When C₁₄H₁₂Cl₂CuN₄S₂ (P2₁) is calculated with DFT-HSE06, the computed least direct gap is 2.44 eV.
In experiments on CaZn2N2 (P-3m1), the band gap is 1.8 eV (trigonal P-3m1, powder, 300 K, diffuse reflectance). We ran r2SCAN0 on CaZn2N2 (P-3m1) (on the r2SCAN structure) and found that its computed least direct gap is 2.83 eV.